First-principles data

At the r2SCAN+rVV10 level, GaSiAsSe [P3m1] (for T = 300 K) shows a median group velocity v_g of the heat carriers in the most thermally resistive direction of 1.1 km s⁻¹ and a median relaxation time of heat-carrying phonons along the lowest-κ direction of 94 ps.
At the PET-MAD-S 1.6 (machine-learned potential) level, SrAlF6 [Fm-3m] (+3.6% biaxial strain in the (001) plane, other dimensions held) shows a lowest zone-centre optic mode frequency (negative when imaginary) of 28.18 cm^-1.
According to r2SCAN meta-GGA, Hf₂ZrPd₄Sb₄ [I4̄2m] has a vib. free energy (50 K) of 26 meV atom⁻¹, a vib. free energy (100 K) of 21 meV atom⁻¹, a vib. free energy (200 K) of 0.0 meV atom⁻¹, a vib. free energy (298 K) of -33 meV atom⁻¹, a vib. free energy (600 K) of -178 meV atom⁻¹ and a vib. free energy (1000 K) of -430 meV atom⁻¹.
Experimentally, CdS (P63mc) has a C33 of 93.79 GPa (hexagonal, single crystal), a C44 of 14.9 GPa (hexagonal, single crystal, constant electric field) and a C66 of 16.3 GPa. According to revPBE, greenockite (CdS) has a C33 of 80.2 GPa, a C44 of 15.1 GPa and a C66 of 16.7 GPa.
According to DFT (PBEsol), Ni2CuSn [I4/mmm] has a ρ(300 K) of 7.5 μΩ·cm.
According to r2SCAN+rVV10, BiF₅ [Pnma] has a K_0 of 20 GPa.
According to r2SCAN meta-GGA, LaNi₂Al [Pmmn] has a hyperbolic spectral bandwidth Δ(ħω) of 0.00 eV and a mean imaginary part of the interband dielectric function from 800 to 2500 nm of 42.
According to HSE06 hybrid DFT, Ba₃SrMo₂O₉ [P3̄m1] has a maximum absolute local magnetic moment on Mo (atomic-sphere integration) of 0.45 Bohr magnetons.
According to r2SCAN meta-GGA, La₂MgIn [P4/mmm] has a principal component of the electric field gradient at the lanthanum site of 6.39 ×10²¹ V/m², a η of the EFG at La of 0.07, a magnitude of the La quadrupole coupling constant of 31.9 MHz, a highest zero-field quadrupole resonance frequency of the La nuclei of 6.82 MHz, a principal component of the electric field gradient at the magnesium site of -0.35 ×10²¹ V/m² and a η of the EFG at Mg of 0.00.
According to r2SCAN meta-GGA, BaPt₂Cu₃ [P6/mmm] has a shear modulus G of 42.3 GPa, a tensile modulus of 113 GPa, a Poisson's ratio (μ) of 0.33, a mass density of 11.1 g/cm³, an incompressibility K of 108 GPa and a universal anisotropy of 0.47.
At the r2SCAN with HSE06 band edges level, the Sn_Bi defect in Bi₂(SeO₃)₃ [P2₁/c] (4e (0.33, 0.13, 0.69), under optimal growth conditions for forming this defect) shows a defect formation energy at mid-gap of 1.69 eV.
According to r2SCAN meta-GGA, Ba2Pd5Cu5 [Pmmm] has a Drude plasma energy ħΩ_p of 4.16 eV, an RMS Fermi velocity of 6.65 ×10⁵ m/s, a figure of merit ρ_0λ of 19.6 ×10⁻¹⁶ Ω m², a minimum plasma frequency of 3.96 eV, an ω_p,max of 4.30 eV and a ρ × λ (best axis) of 18.2 ×10⁻¹⁶ Ω m².
At the r2SCAN meta-GGA level, YRhB₄ [Pbam] shows a relative change in cell parameter a (%) for a relative volume change of 1% of 0.31, a per cent change in b-axis length for a unit-cell volume change of 1 per cent of 0.30 and a percentage lattice strain Δc/c at 1% volume dilatation of 0.39.
According to r2SCAN meta-GGA, Nb₂FeGa₃ [P6₃/mmc] has an elastic constant C11 of 289 GPa, an elastic constant C12 of 107 GPa, an elastic constant C13 of 100 GPa, an elastic constant C33 of 307 GPa and an elastic constant C44 of 104 GPa.
According to r2SCAN+rVV10 with HSE06 band edges, the Hᵢ defect in AgIn₂PSe₂ [I4̄m2] (Δμ at the growth limit of lowest defect ΔH_f) has a defect formation energy at mid-gap of 1.22 eV.
According to r2SCAN+U+rVV10, Fe₂TcCl₈ [C2/m] has an E_f of -0.99 eV atom⁻¹.